When zinc-blende AlAs in F-43m is calculated with DFT-HSE06, the calculated energy gap is 2.09 eV. In experiments on it, the band gap is 2.15 eV (zincblende, 300 K, indirect).

We ran HISS+SOC on the (110) face of O7 Sr2 V2 in C2/m (slab thickness = 17.6 Å) and found that its calculated energy gap is 5.70 eV. In the lab, bulk O7 Sr2 V2 (P-1) shows a band gap of 2.97 eV (powder, UV-visible absorption edge).

When C10H17NO3S in P-1 is calculated with r2SCAN+rVV10, the calculated energy gap is 4.36 eV.

When Al1 Ir1 Mg1 Ti1 in F-43m (+2.4% equibiaxial strain in (001)) is calculated with DFT (LDA), the calculated energy gap is 0.83 eV.

When K4Au6S5 in P-62c is calculated with DFT-HSE06, the calculated energy gap is 2.29 eV.

We ran DFT-HSE06 on P2 S7 in P2_1/c and found that its calculated energy gap is 2.96 eV.

When As1 Mo1 O4 in P2_1/c is calculated with r2SCAN+U, the calculated energy gap is 1.54 eV.

When Ag1 Bi4 Te2 in P3m1 is calculated with r2SCAN+rVV10, the calculated energy gap is 0.00 eV.

We ran DFT-HSE06 on In2 Lu4 O9 in P-3c1 and found that its calculated energy gap is 4.74 eV.

We ran DFT-HSE06 on La1 Na3 O3 in Pm-3m and found that its calculated energy gap is 2.33 eV.

We ran DFT-r2SCAN on Au1 Cu8 Ni2 in C2/m and found that its calculated energy gap is 0.00 eV.

We ran DFT-PBEsol on the (010) face of Ag2 Ge1 K2 Se4 in Fddd (slab thickness = 10.2 Å) and found that its calculated energy gap is 1.36 eV. When bulk Ag2 Ge1 K2 Se4 (orthorhombic) is measured, the band gap is 2.0 eV.

When CoRh3 in Pm-3m is calculated with DFT-HSE06, the calculated energy gap is 0.00 eV.

When O4 V1 W1 in P-1 is calculated with GW (G0W0 from HSE06), the calculated energy gap is 1.56 eV.

When Ni6 Si2 Tm3 in Im-3m is calculated with DFT-r2SCAN (remark: 4f levels left out), the calculated energy gap is 0.00 eV.

When Sc3Se2S in Immm (-1% uniaxial strain along [001]) is calculated with DFT-HSE06, the calculated energy gap is 0.00 eV.

When Cs1 I6 Nb1 in R-3m is calculated with DD-r2SCANH, the calculated energy gap is 1.64 eV.

When half-Heusler MgCuSb in F-43m is calculated with DFT-PBEsol, the calculated energy gap is 0.00 eV.

We ran DFT (LDA) on Cu2 Hf1 Sc1 in I4/mmm and found that its calculated energy gap is 0.00 eV.

We ran DFT-r2SCAN on LiCaMnH8 in I-4 and found that its calculated energy gap is 1.99 eV.

We ran optPBE-vdW on WC-type ZrTe and found that its calculated energy gap is 0.00 eV.

When Cu2 K1 P2 S6 in C2/m is calculated with DFT-HSE06, the calculated energy gap is 0.44 eV.

We ran DFT-HSE06 on K2 Sb2 Th1 in P-3m1 and found that its calculated energy gap is 1.23 eV.

When Ba5(AsO4)3Cl in P63/m is calculated with DFT-HSE06, the calculated energy gap is 6.15 eV.